Computed values

Within r²SCAN, rhombohedral Ir3La2Si in R-3m, rhombohedral is found to have a La 5d contribution to N(EF) in states per eV per La atom of 0.49, a La 4f contribution to N(EF) in states per eV per La atom of 0.091, an Ir 5d contribution to N(EF) in states per eV per Ir atom of 0.38 and a Si 3p contribution to N(EF) in states per eV per Si atom of 0.28.
monoclinic PuSc2Cs3Te6 in C2/m, monoclinic was studied in r2SCAN+rVV10, where its valence-band separation Ev1 − Ev2 within the VBM spin channel equals 0.03 eV.
Within r²SCAN, the (101) surface plane of tetragonal CoGdC in P42/mmc, tetragonal (outermost layer a half-occupied layer of Co, subsurface Gd) is found to have a WF of 2.9 eV.
tetragonal Ni4PdIrGe4Si2 in I4mm, tetragonal (+1.6% biaxial strain in the (100) plane) was studied in MACE-MPA-0 (machine-learned potential), where its energy relative to the unstrained structure equals 3.685 meV/atom and its mean biaxial stress (tension positive) equals 2.601 GPa.
Within SCAN, AgCs2SbCl6 double perovskite is found to have a formation enthalpy of -1.5 eV/atom.
Within r2SCAN+rVV10, the nickel monoaluminide (110)/Ti3AlN(110) interface is found to have a work of separation W_sep of 3.88 J/m^2, a minimum atom–atom distance between film and substrate of 2.35 Å and a junction contact potential of 1.45 eV.
rhombohedral Mg3P2 in R-3c, rhombohedral was studied in r²SCAN, where its volume equals 21 Å^3/atom. In experiments on Mg3P2 (Pn-3m), the volume is 20.75 Å³/atom (diffraction).
Within r²SCAN, rhombohedral MnCaTe2 in R-3m, rhombohedral is found to have a maximum local magnetic moment of 4.55 Bohr magnetons, a saturation magnetic polarisation Js of 0.00 T and an energy by which FM order is favored over the best competing order of -5 meV per magnetic atom.
Within r2SCAN with HSE06's shift, glassy In2O3-GeO2-ZrO2 (36.9 mol% GeO2 and 9.2 mol% ZrO2, balance In2O3) (remark: a learned potential made the glass) is found to have an index of refraction (n) for 633 nm light of 2.028.
Within HSE06+D3, monoclinic C2H6N4Se2 in P21/c, monoclinic is found to have a computed minimum direct band gap of 2.189 eV.
Within r²SCAN, hexagonal Pt3Pd3V in P63/m, hexagonal is found to have a V–Pd nearest-neighbor distance of 2.70 Å and a Pd–Pt nearest-neighbor distance of 2.71 Å.
Within r²SCAN, tetragonal Zn2Pd3Mn in P4/mmm, tetragonal is found to have a Mn-site Vzz of -1.81 ×10²¹ V/m², an EFG asymmetry parameter η at the Mn site of 0.00, an absolute value of the nuclear quadrupole coupling constant of manganese of 14.4 MHz, a maximum manganese nuclear quadrupole resonance (NQR) frequency of 4.33 MHz, a Zn-site Vzz of -1.70 ×10²¹ V/m² and an EFG asymmetry parameter η at the Zn site of 0.00.
Within r²SCAN, trigonal Sn2Ti4CP in P-3m1, trigonal is found to have a rigidity modulus of 73.5 GPa, a Young's modulus of 185 GPa, a Poisson ratio (ν) of 0.26, a density of 5.99 g/cm^3, an incompressibility K of 127 GPa and an elastic anisotropy (universal index) of 0.30.
Within r²SCAN, ZrCoP in P21/m is found to have a Co–P nearest-neighbor distance of 2.28 Å and a Zr–P nearest-neighbor distance of 2.57 Å.
Within r²SCAN, rhombohedral AgCuRh2Sc4 in R-3m, rhombohedral is found to have a rigidity modulus of 37.4 GPa, a Young's modulus of 101 GPa, a Poisson ratio (ν) of 0.36, a density of 6.62 g/cm^3, an incompressibility K of 119 GPa and an elastic anisotropy (universal index) of 0.06.
orthorhombic MgLi2I4 in Imma, orthorhombic was studied in PET-MAD-S 1.6 (machine-learned potential), where its formation enthalpy equals -1.4 eV/atom.